DFT results

formula  symmetry  case  method  remark  result  experimental value
monoclinic La3CoNi  C2/m, monoclinic  -  r²SCAN  -  3d orbital population per Ni atom (occupied states) 8.9; centroid of the occupied Ni 3d PDOS (EF = 0) -1.86 eV  -
orthorhombic Nb2BC  Cmcm, orthorhombic  (010)-oriented surface  r²SCAN  on the Nb side of (010), with the saddle 0.84 eV below the gas  energy barrier for dissociating gaseous H2O on the surface (r²SCAN) 0.00 eV  -
orthorhombic Pt5Ga3  Cmmm, orthorhombic  -  r²SCAN  -  imaginary part of the interband dielectric function at 0.5 eV 19; imaginary part of the interband dielectric function at 0.75 eV 23; imaginary part of the interband dielectric function at 1 eV 25; imaginary part of the interband dielectric function at 1.25 eV 27; imaginary part of the interband dielectric function at 1.5 eV 24; imaginary part of the interband dielectric function at 2 eV 19  -
tetra-auricupride (CuAu)  -  (100)-oriented surface, top layer half a plane of Cu, then Au  r²SCAN  -  surface energy σ 1.3 J/m^2  -
triclinic C6H5NO7PbS  P-1, triclinic  -  r2SCAN+rVV10  -  second-order elastic constant C44 11.5 GPa; second-order elastic constant C55 11.1 GPa; second-order elastic constant C66 11.2 GPa; second-order elastic constant C14 -0.9 GPa; second-order elastic constant C15 7.9 GPa; second-order elastic constant C16 1.0 GPa  -
hexagonal Ag2Zn  P-62m, hexagonal  -  r²SCAN  -  PDOS(EF) of silver 4d orbitals per eV per atom of Ag 0.036; PDOS(EF) of zinc 3d orbitals per eV per atom of Zn 0.004  -
tetragonal NiSi  I41/amd, tetragonal  -  HISS  -  theoretical band gap 0.0 eV  NiSi (Pnma): band gap = 0 eV (a metal, no gap)
hexagonal NaIBr2  P63/mmc, hexagonal  Te_{Br}, 1-in-16 replacement  r2SCANh  -  theoretical widest band gap in the vicinity of the Fermi level 1.129 eV; theoretical energy of the lowest unoccupied state relative to the highest occupied state 0.000 eV; net spin magnetic moment per cell 1 μ_B; maximum local spin moment 0.434 μ_B  -
orthorhombic BaAl2Si3O4N4  Cmc21, orthorhombic  p-type carriers  HSE06 + SOC  -  maximum power factor divided by relaxation time at 300 K 10 ×10¹⁰ W/(m K² s); maximum power factor divided by relaxation time at 600 K 16 ×10¹⁰ W/(m K² s); maximum power factor divided by relaxation time at 900 K 18 ×10¹⁰ W/(m K² s)  -
NiAu2GaO6  C2/c  at 600 K  r2SCAN+U  -  a-axis lattice thermal conductivity of a single 100 nm grain 4.4 W/m-K; b-axis κph within one 100 nm crystallite 5.0 W/m-K; intragrain lattice thermal conductivity along c for a grain size of 100 nm 2.6 W/m-K  -
spinel MgIn2Se4  -  -  mBEEF  doubtful: it includes the strain energy of another functional's geometry  E_form -0.8 eV atom⁻¹  -
Ca2SnO4  I4/mmm  -  PBEsol  -  CBM effective mass 0.37 m_0  -
orthorhombic In5Bi3  Cmmm, orthorhombic  -  r2SCAN+rVV10  -  PDOS(EF) of indium 5s orbitals per eV per atom of In 0.13; PDOS(EF) of indium 5p orbitals per eV per atom of In 0.32; PDOS(EF) of bismuth 6s orbitals per eV per atom of Bi 0.038; PDOS(EF) of bismuth 6p orbitals per eV per atom of Bi 0.61  -
Fm-3m K2Se(111) on P-3m1 TiS2(0001)  -  -  r2SCAN+rVV10 with HSE06 band edges  -  band offset VBM(K2Se) − VBM(TiS2) -0.0776 eV; band offset CBM(K2Se) − CBM(TiS2) 2.27 eV  -
monoclinic Na2LiCe3S6  C2/m, monoclinic  -  r²SCAN  -  effective electron mass along c* 2.2 m_0; me*[100] 3.6 m_0; conduction-band effective mass along b 3.9 m_0  -
monoclinic C5H5N5O  P21/c, monoclinic  -  r2SCAN+rVV10  -  conduction-band density-of-states effective mass 4.7 m_0; effective density of states in the conduction band at 300 K 2.6e+20 cm⁻³; spacing of the two lowest CBs 0.00 eV; mh* 4.1 m_0; density-of-states mass md* for holes 5.1 m_0; NV (300 K) 2.9e+20 cm⁻³  -
cubic NbV2  Fd-3m, cubic  -  optB88-vdW  -  lowest zone-center optical phonon frequency (negative if imaginary) 168.1 1/cm  -
tetragonal Sr4AlBi4  P42/nmc, tetragonal  -  r2SCAN+rVV10  -  absorptive part ε2 of the interband dielectric function averaged from 800 to 2500 nm 6.9  -
hexagonal Zr4C3P  P63/mmc, hexagonal  -  r²SCAN  -  DOS at EF 0.18 per eV per atom  -
hexagonal AcHBr2  P63/mmc, hexagonal  -  HSE06  -  theoretical band gap 5.3 eV  -
monoclinic Ta2Cr4Zn3C3  C2/c, monoclinic  -  r²SCAN  -  ħω_p 1.09 eV; rms band velocity at the Fermi level 1.67 ×10⁵ m/s; ρ0 × λ 75.3 ×10⁻¹⁶ Ω m²; minimum plasma frequency 0.86 eV; maximum Drude plasma frequency 1.28 eV; product of bulk resistivity and mean free path (ρ0λ) along the optimal axis 62.4 ×10⁻¹⁶ Ω m²  -
cubic CeO2  -  -  revPBE+D3  -  E_form -3.4 eV atom⁻¹  formation enthalpy = -1089 kJ/mol (cerianite, 298.15 K)
orthorhombic CoFeSe3  Pmn21, orthorhombic  -  r2SCAN+rVV10  -  maximum on-site magnetic moment 3.13 μ_B; saturation magnetization 0.11 T; Fermi-level spin polarization magnitude 47 %  -
orthorhombic ordered Zr0.375Ti0.625N  F222, orthorhombic  B_{N} (site 2 of 5), 1-in-16 replacement  HSE06  -  ΔE_sub 2.2 eV  -